Computed values

NbPt₂ in P6/mmm, #191, at 12 GPa by r2SCAN meta-GGA → cell volume per atom 15.4 A^3/atom [experiment: NbPt2 (Immm) at ambient pressure: volume = 15.60 Å³/atom (diffraction)]
AgFHPS in P2₁/c, #14 by r2SCAN meta-GGA → cell volume per atom 17.3 A^3/atom